Simulation summary

Compound, Space group, Case, measured, Theory, Average volume per atom [Å³ per atom]
cubic Fe₂CoSn, F4̄3m, -, -, r²SCAN, 13.3
rhombohedral Y₂SH₄, R3̄m, -, -, vdW-DF-cx, 11.6
hexagonal ScHO, P6₃mc, -, -, r2SCAN+rVV10, 9.8
tetragonal TiMoAl₂, P4/mmm, -, -, r²SCAN, 15.4
monoclinic Sc₂NbO₅, P2₁/c, -, -, r²SCAN, 11.7
orthorhombic Cd₂AlNO₂, Cmc2₁, -, -, MS1, 14.1
Zn4Te3Se, P-43m, -, -, r2SCAN+rVV10, 26.6
rhombohedral Co₂Al₂S₅, R3m, -, -, r2SCAN+rVV10, 17.5
trigonal PoTe₂, P3̄m1, -, -, HSE06+D3, 32.1
Cu2AgAu2Ga2, C2/m, -, -, r²SCAN, 15.2
MgHg2Be2Te5, R3m, at 3 GPa, -, GGA-PBEsol, 27.5
tetragonal Mg₆AuAg, I4/mmm, -, -, HISS+SOC, 20.1
monoclinic SrTiO₂(TeO₃), P2₁/c, -, -, r²SCAN, 15.9
ScHfPb, P4/nmm, -, -, PET-MAD-S 1.6 (machine-learned potential), 24.0
hexagonal SrLa₄Si₃O₁₃, P6₃, -, -, r²SCAN, 14.1
trigonal ZnS, P3m1, -, "ZnS (10-layer polytype, P63mc): volume = 19.76 Å³/atom (diffraction)", Stillinger-Weber (force field), 19.7
monoclinic Ca₂NiPtO₆, C2/m, -, -, r²SCAN, 10.9
monoclinic CuPtAg₄, C2/m, -, -, EAM (force field), 15.5
tetragonal Ca₃Al₂O₆, I4/mmm, at a pressure of 6 GPa, Ca3Al2O6 (Pm-3m) at ambient pressure: volume = 13.43 Å³/atom (diffraction), rigid-ion Morse (force field), 11.1
tetragonal Co₄CuGa₅, P4/mmm, -, -, r²SCAN, 11.9
orthorhombic Cd₂OS, Pna2₁, -, -, r2SCAN+rVV10, 20.0
La6Sb2BiAs3, C2, -, -, r²SCAN, 32.8
zinc blende CdSe, F4̄3m, -, CdSe (P63mc): volume = 28.05 Å³/atom (diffraction), HSE06+D3, 27.7
monoclinic Cd₂HgSeTeS, C2, -, -, HSE, 29.8